First-principles data

trigonal ordered Ba₀.₅Sr₀.₅V₂N₄ (P-31m) was studied in r²SCAN, where its shear elastic modulus equals 47 GPa and its Young's modulus E equals 122 GPa.
Within r²SCAN, monoclinic Ga₃AsS₃ (Cm) is found to have a shear elastic modulus of 28.1 GPa, a Young's modulus E of 69.9 GPa, a Poisson ratio of 0.24, a density of 3.99 g/cm³, an inverse volume compressibility of 44.2 GPa and a universal elastic anisotropy (A_U) of 1.0.
Within r²SCAN, orthorhombic Ag₂CdSiSe₂S₂ (Fmm2) is found to have a shear elastic modulus of 15.6 GPa, a Young's modulus E of 43.0 GPa, a Poisson ratio of 0.38, a density of 5.01 g/cm³, an inverse volume compressibility of 58.3 GPa and a universal elastic anisotropy (A_U) of 0.58.
Ca6Mg2N (Fm-3m) was studied in r²SCAN, where its shear elastic modulus equals 14.9 GPa, its Young's modulus E equals 38.0 GPa, its Poisson ratio equals 0.28, its density equals 1.83 g/cm³, its inverse volume compressibility equals 28.3 GPa and its universal elastic anisotropy (A_U) equals 2.8.
Within r²SCAN, tetragonal SrMgPdSi₂ (I-4m2) is found to have a shear elastic modulus of 50.7 GPa, a Young's modulus E of 126 GPa, a Poisson ratio of 0.24, a density of 4.61 g/cm³, an inverse volume compressibility of 79.7 GPa and a universal elastic anisotropy (A_U) of 0.12.
orthorhombic Zr₃TaC₄ (Cmmm) was studied in r²SCAN, where its shear elastic modulus equals 197 GPa, its Young's modulus E equals 471 GPa, its Poisson ratio equals 0.19, its density equals 8.35 g/cm³, its inverse volume compressibility equals 257 GPa and its universal elastic anisotropy (A_U) equals 0.02.
Within r²SCAN, orthorhombic BaScF₅ (Immm) is found to have a shear elastic modulus of 19.0 GPa, a Young's modulus E of 51.5 GPa, a Poisson ratio of 0.36, a density of 3.39 g/cm³, an inverse volume compressibility of 57.8 GPa and a universal elastic anisotropy (A_U) of 16.
tetragonal Ca₂ScPt₇As₃ (I-4m2) was studied in r²SCAN, where its shear elastic modulus equals 48 GPa and its Young's modulus E equals 129 GPa.
Within r²SCAN, tetragonal Ta₂IrPd (P4/mmm) is found to have a shear elastic modulus of 102 GPa, a Young's modulus E of 269 GPa, a Poisson ratio of 0.32, a density of 17.2 g/cm³, an inverse volume compressibility of 251 GPa and a universal elastic anisotropy (A_U) of 1.5.
rhombohedral LaZnAsSe (R-3m) was studied in r2SCAN+rVV10, where its shear elastic modulus equals 18.2 GPa, its Young's modulus E equals 46.9 GPa, its Poisson ratio equals 0.28, its density equals 5.61 g/cm³, its inverse volume compressibility equals 32.2 GPa and its universal elastic anisotropy (A_U) equals 1.5.
TaWCN (Pmm2) was studied in r²SCAN, where its shear elastic modulus equals 273 GPa and its Young's modulus E equals 661 GPa.
Within r²SCAN, fergusonite LuNbO4 (C2/c) is found to have a shear elastic modulus of 65 GPa and a Young's modulus E of 172 GPa.
Within r2SCAN+rVV10, CsSCN (Pnma) is found to have a shear elastic modulus of 6.0 GPa, a Young's modulus E of 16.0 GPa, a Poisson ratio of 0.34, a density of 3.12 g/cm³, an inverse volume compressibility of 16.1 GPa and a universal elastic anisotropy (A_U) of 1.8. In the lab, it shows a density of 2.98 g/cm³ (orthorhombic) and a bulk modulus of 13.2 GPa (adiabatic).
Within r2SCAN+rVV10, 1T-TiS₂ (P-3m1) is found to have a shear elastic modulus of 30.7 GPa, a Young's modulus E of 74.1 GPa, a Poisson ratio of 0.21, a density of 3.22 g/cm³, an inverse volume compressibility of 33.3 GPa and a universal elastic anisotropy (A_U) of 3.9. When it is measured, the density is 3.22 g/cm³ (hexagonal) and the bulk modulus is 45.9 GPa (by x-ray diffraction under pressure).
cubic GeTe was studied in r2SCAN+rVV10, where its shear elastic modulus equals 48 GPa and its Young's modulus E equals 110 GPa. In experiments on GeTe (R3m), the shear modulus is 20 GPa (resonant ultrasound spectroscopy at room temperature) and the Young's modulus is 50.9 GPa (resonant ultrasound spectroscopy at room temperature).
tetragonal Ba₂NbMoO₆ (I4₁/amd) was studied in r²SCAN, where its shear elastic modulus equals 102 GPa and its Young's modulus E equals 255 GPa.